Calculated properties

HSE06 hybrid DFT run on tetragonal titanium oxide Ti4O5 [I4/m] finished: calculated energy gap = 1.1 eV
r2SCAN meta-GGA run on monoclinic Ba-Ag-Al compound Ba2Ag2Al [C2/c] finished: shortest Ag–Al distance = 2.78 Å, shortest Ba–Ag distance = 3.41 Å
r2SCAN meta-GGA run on half-Heusler ZrNiSn, at 600 K finished: cubic-to-harmonic force ratio in percent at classical thermal displacements = 18, percentage contribution of four-phonon processes to the scattering of heat-carrying phonons = 9, off-diagonal contribution to lattice thermal conductivity in percent = 2
r2SCAN meta-GGA run on Cd2Zn4Se4STe [P1] finished: calculated density = 5.323 g/cm³, average nearest-neighbor distance = 2.458 Å, lattice constant a = 6.758 Å, unit-cell edge length b = 7.148 Å, cell parameter along the c axis = 7.164 Å, average of the 4 shortest interatomic distances from the Cd site = 2.641 Å
SOGGA run on tetragonal Ba2Ca2AsBiS [I4mm], on the lattice of Ba2Ca2SbBiS finished: harmonic average of the effective mass of holes over crystal directions = 0.204 m0
r²SCAN+rVV10 run on As0.32Se0.05S0.63 glass (remark: a learned potential made the glass) finished: mass density (ρ) = 2.963 g/cm³, elastic modulus = 12.679 GPa, CN_avg = 2.320, average bond length d_avg = 2.256 Å, energy of formation ΔE_f = -0.028 eV per atom
HSE06 hybrid DFT run on orthorhombic cesium gallium telluride CsGaTe2 [Ama2] finished: calculated energy gap = 2.3 eV
r2SCAN meta-GGA run on tetragonal Hf-Zr-Pt compound HfZr2Pt [P4/mmm] finished: V_zz(Hf) = 20.4 ×10²¹ V/m², Hf quadrupolar asymmetry parameter η_Q = 0.00, magnitude of the Hf quadrupole coupling constant = 1661 MHz, highest ν_NQR(Hf) = 356 MHz, V_zz(Zr) = 1.85 ×10²¹ V/m², Zr quadrupolar asymmetry parameter η_Q = 0.00
HSE06 hybrid DFT run on rock-salt CaTe [Fm-3m] finished: calculated minimum vertical gap between the valence and conduction bands = 3.51 eV, calculated band-gap energy (incl. SOC) = 1.98 eV, calculated direct gap E_g,dir with spin-orbit coupling included = 3.26 eV [experiment: optical gap = 4.1 eV]
HSE06 hybrid DFT run on tetragonal nickel tantalum oxide NiTaO4 [I4_1md], (110) face, 11.6 Å film finished: calculated energy gap = 2.0 eV
r²SCAN+rVV10 run on tetragonal Ba-Mg-Pd-Bi compound Ba2MgPd4Bi3 [P-4m2] finished: Drude plasma energy ħΩ_p = 3.63 eV, rms electron group velocity at E_F = 5.06 ×10⁵ m/s, resistivity–mean free path product (ρλ) = 20.5 ×10⁻¹⁶ Ω m², lowest free-carrier plasma energy = 2.28 eV, maximum plasma frequency = 4.14 eV, ρ_0λ along the best axis = 15.9 ×10⁻¹⁶ Ω m²
r²SCAN with HSE06 band edges run on monoclinic lithium hafnium oxide Li2HfO3 [C2/c], N substituting for O, site 4c at 0.25 0.25 0 (remark: further charges may be stable) finished: zero-phonon energy for electron capture at a centre of charge 0 = 3.90 eV, lattice relaxation energy for electron capture by the 0 charge state = 1.33 eV, avg. phonon energy (e⁻ capture at q = 0) = 59 meV, lower-bound Huang-Rhys factor for capture of an electron by the defect with charge 0 = 22.6, PL peak position for radiative electron capture by the 0 charge state = 2.57 eV